[r²SCAN] Mg2Ru5P3 [Cmc21, #36]: average QTAIM atomic volume of Mg = 5.2 Å3, average QTAIM atomic volume of Ru = 16.7 Å3, average QTAIM atomic volume of P = 14.6 Å3
[phonons alone in r²SCAN, at 300 K] Tl2Sc3Te6 [C2/m, #12]: r2SCAN electron mean free path at room temperature = 8.7 nm
[PBEsol+DMFT at 600 K] V6O13 [C2/m, #12]: smaller of the magnetic-ion shares of the valence and conduction band edge states in DMFT, taken as 0 when no gap exists or a wide band sets it = 0.00 %
[HSE] LiCuI2 [I-42d, #122]: computed band-gap energy = 3.79 eV
[r²SCAN+rVV10 shifted to the HSE06 gap] Ba2BeUS5 [Cmc21, #36]: computed energy difference ΔE (absorption onset minus band gap) = 0.00 eV, energy at which direct absorption first reaches 10 per micrometre = 2.35 eV
[r²SCAN+rVV10] PSeS3 [P21/c, #14]: energy above hull (E_hull) = 64 meV/atom, cohesive energy = 3.18 eV per atom, crystal density = 2.64 g cm⁻³
[r²SCAN+rVV10] Sr3Al2P4 [Pnnm], at 600 K: phononic part of the thermal conductivity = 2.2 W m-1 K-1, isotopically pure lattice thermal conductivity = 2.2 W m-1 K-1, κph with boundary scattering for 100 nm grains = 1.7 W m-1 K-1, lattice thermal diffusivity = 1.4 mm²/s, constant-volume heat capacity = 1.61 MJ/(m³ K), heat-capacity-weighted mean anharmonic linewidth relative to frequency (%) = 3.0
[r²SCAN+rVV10] Fr2SnS4 [C2/m, #12]: energy above hull (E_hull) = 16 meV/atom, crystal density = 4.70 g cm⁻³, spin-orbit-corrected formation energy per atom = -0.947 eV per atom
[r²SCAN] ScMgCu2Ga2 [P-3m1, #164]: ρλ along the worst axis = 13.2 ×10⁻¹⁶ Ω m²
[r²SCAN+U] Ca2MnFeO5 [Pnma], at 300 K: intragranular κ_lat along the a axis (grain size 100 nm) = 3.4 W m-1 K-1, single-grain lattice thermal conductivity κl (b axis, 100 nm grain) = 2.9 W m-1 K-1, κL along c in a single 100 nm grain = 3.5 W m-1 K-1
[r²SCAN] tetragonal Zn2TiO4: εs = 22.5; vs expt.: Zn2TiO4 (alloy, Fd-3m): static permittivity 20 (dielectric resonator)
[r²SCAN] Ba2Pd6SbAs [R-3m, #166]: ρλ along the worst axis = 36.2 ×10⁻¹⁶ Ω m²
[r²SCAN+rVV10 with HSE06 band edges] AgInGeTe4 [I-4, #82], antisite germanium on the indium sublattice (Ge_In), in the growth environment that most promotes this defect: formation energy (EF = Eg/2) = 0.32 eV
[r²SCAN] LaSm3O6 [Cm, #8]: volume = 15.5 Å³/atom
[HSE] HgCdAs2P2 [Pc, #7]: computed minimum direct energy gap = 1.57 eV
[r²SCAN] Hg2Ru2O7 [Fd-3m, #227]: modulus of rigidity = 83 GPa, E = 216 GPa